Calculated properties

crystal  space group  theory  mean atomic volume [Å³/atom]  experiment
orthorhombic Sc$_{4}$SiS$_{2}$  Cmcm  r2SCAN  19.3  -
rhombohedral In$_{2}$AgF$_{7}$  R$\bar{3}$m  SevenNet-0 (machine-learned potential)  14.0  -
Sr2ZnTaO6  C2/m  r2SCAN  12.6  -
Cr3Si-type Nb$_{3}$Sb  -  r2SCAN  18.4  volume 18.19 Å³/atom (diffraction)